Q: What does r2SCAN + spin-orbit coupling give for electrons in KH2PO4 (P-1)?
A: The Seebeck coefficient at 600 K (doping 1e+18 per cm³) is -500 μV/K, the Seebeck coefficient at 600 K (doping 1e+19 per cm³) is -304 μV/K and the Seebeck coefficient at 600 K (doping 1e+20 per cm³) is -128 μV/K.

Q: What does r2SCAN+rVV10 give for S (C2)?
A: The mean Bader basin volume (S) is 25.1 Å³.

Q: What does GGA-PBEsol give for γ-TiAl (P4/mmm) (ε_[001] = -3%, uniaxial)?
A: The calculated band gap is 0.00 eV.
In experiments on unstrained TiAl (phase not stated), the band gap is 0 eV (metallic, no gap).

Q: What does r²SCAN give for Zr6AlC4 (Cmcm)?
A: The mean Bader basin volume (Zr) is 13.9 Å³, the mean Bader basin volume (Al) is 25.4 Å³ and the mean Bader basin volume (C) is 15.1 Å³.

Q: What does r2SCAN + spin-orbit coupling give for electrons as charge carriers in CsClO4 (Pnma)?
A: The Seebeck coefficient at 600 K (doping 1e+18 per cm³) is -506 μV/K, the Seebeck coefficient at 600 K (doping 1e+19 per cm³) is -311 μV/K and the Seebeck coefficient at 600 K (doping 1e+20 per cm³) is -134 μV/K.

Task: estimate the r²SCAN result for Ag3PS4 (Pmn21) ((100) biaxial strain, ε = -0.5%).
Answer: calculated band gap 1.57 eV
Measurements on unstrained Ag3PS4 (Pmn21) find a band gap of 2.43 eV (powder, diffuse reflectance).

Q: What does r2SCAN with HSE06 band edges give for the Pr vacancy (V(Pr)) in BaPr2Sc2O7 (P42/mnm) (remark: further charges may be stable)?
A: The unpaired electrons outside 4f shells (charge +2) is 1, the unpaired electrons outside 4f shells (charge +1) is 0.00, the unpaired electrons outside 4f shells (charge 0) is 1, the unpaired electrons outside 4f shells (charge -2) is 1 and the unpaired electrons outside 4f shells (charge -3) is 0.00.

Task: estimate the r²SCAN result for Sr2Mg4Ge3Si (P-4m2).
Answer: nearest neighbours (Mg–Ge) 2.61 Å, nearest neighbours (Mg–Si) 2.71 Å and nearest neighbours (Sr–Mg) 3.44 Å

Q: What does HSE06@PBE give for Bi substituting for P in K2BaMgP2O8 (P-3m1) (1 in 6) (remark: doubtful)?
A: The calculated widest gap near the Fermi level is 3.810 eV.

Q: What does r2SCAN+rVV10 give for Cs2IrI2Cl4 (I4/mmm)?
A: The states at the Fermi level is 0.51 per eV per atom.

Task: estimate the r2SCAN+SOC result for Zn substituting for In (3-fold site) in Ba3In5 (P63/mmc) (1 in 20) (remark: doubtful: it includes the strain energy of another functional's geometry).
Answer: substitution energy 0.73 eV

Task: estimate the r²SCAN result for NaSr3OsO6 (R-3c).
Answer: distance to the next valence band of its spin 0.00 eV

Task: estimate the r²SCAN result for the (100) surface of Lu2W3O12 (Pbcn).
Answer: adsorption energy of H2O on a metal or metalloid ion -1.26 eV, adsorption energy of CO on a metal or metalloid ion -0.49 eV and adsorption energy of CO on a metal or metalloid ion less that of H2O 0.76 eV

Q: What does r2SCAN+U+rVV10 give for NaTl3VCl6 (R-3m)?
A: The energy above hull is 68 meV/atom, the density is 4.69 g/cm³ and the formation energy with spin-orbit coupling is -1.347 eV/atom.

Task: estimate the r²SCAN result for LaZnGa (P63/mmc).
Answer: calculated band gap 0.00 eV

Task: estimate the GGA-PBEsol result for ScCuSSe (P3m1) (remark: doubtful).
Answer: static dielectric constant 22.9